Experimentally, CoMg (Fd-3m) has a volume of 15.57 Å³/atom (diffraction).
Task: estimate the DFT-PBEsol result for intermetallic CoMg (space group Pm-3m).
Answer: volume 13 Å³ per atom

Q: What does DFT-r2SCAN give for MgCdVO4 (space group Cm)?
A: The volume is 12 Å³ per atom.

Task: estimate the DFT-r2SCAN result for the lithium nickel niobium oxide Li24NiNb7O28 (space group P1).
Answer: volume 10 Å³ per atom

Task: estimate the r²SCAN+SOC result for intermetallic Au3Ag (space group Pmm2) (at 1.5 GPa).
Answer: volume 17 Å³ per atom

Task: estimate the LDA+SOC result for B2 PdIn.
Answer: volume 17 Å³ per atom

Q: What does DFT-r2SCAN give for intermetallic Fe2CuGa (space group I4/mmm)?
A: The volume is 12 Å³ per atom.

Task: estimate the PBEsol+D3(BJ) result for AgCu2 (space group P63/mmc).
Answer: volume 13 Å³ per atom

Q: What does DFT-r2SCAN give for the chromium vanadium selenide CrV3Se6 (space group R3)?
A: The volume is 20 Å³ per atom.

Task: estimate the r²SCAN+D3(BJ) result for Mg2Al2S2Se3 (space group P-3m1).
Answer: volume 22 Å³ per atom

Task: estimate the r²SCAN+rVV10 result for Sn3O5Te (space group P2/m).
Answer: volume 16 Å³ per atom

Q: What does DFT-r2SCAN give for intermetallic Y11Ni4In9 (space group Cmmm)?
A: The volume is 24 Å³ per atom.

Task: estimate the TM result for MnFeNiGa (space group F-43m).
Answer: volume 11 Å³ per atom

In experiments on ZrCl2 (R3m), the volume is 21.33 Å³/atom (diffraction).
Task: estimate the r²SCAN+rVV10 result for 3R-ZrCl2 (space group R3m).
Answer: volume 21 Å³ per atom

Task: estimate the DFT-PBEsol result for In2AlP2As (space group P3m1).
Answer: volume 25 Å³ per atom

Q: What does DFT-r2SCAN give for the yttrium nickel arsenide Y3Ni7As4 (space group C2/m)?
A: The volume is 15 Å³ per atom.

Task: estimate the DFT-r2SCAN result for the niobium molybdenum carbide NbMoC (space group Fdd2).
Answer: volume 13 Å³ per atom

Task: estimate the r²SCAN+D3(BJ) result for the yttrium scandium aluminum nitride YSc5AlN7 (space group R3m) (-3% uniaxial strain along [1-100]).
Answer: volume 11 Å³ per atom

Q: What does PET-MAD-S 1.6+D3(BJ) (machine-learned potential) give for ordered Ga0.5Al0.5As0.5Sb0.5 (space group Pmc2_1) (+1% biaxial strain in the (100) plane)?
A: The volume is 26 Å³ per atom.

Task: estimate the DFT-r2SCAN result for the zirconium molybdenum nitride Zr5MoN6 (space group P-3m1).
Answer: volume 12 Å³ per atom

Task: estimate the DFT-r2SCAN result for intermetallic Ta2Nb5 (space group R-3m).
Answer: volume 18 Å³ per atom

Task: estimate the MACE-MPA-0 (machine-learned potential) result for NaLi2Zr3Rh3Sn3 (space group Imm2).
Answer: volume 17 Å³ per atom

Task: estimate the r²SCAN+U result for SrMgV(PO4)2 (space group P-1).
Answer: volume 12 Å³ per atom

Q: What does mBEEF give for intermetallic Sc3Au2Ag (space group P4/mmm)?
A: The volume is 20 Å³ per atom.

Q: What does r²SCAN+U give for Rb2Np(PO4)2 (space group P-3)?
A: The volume is 18 Å³ per atom.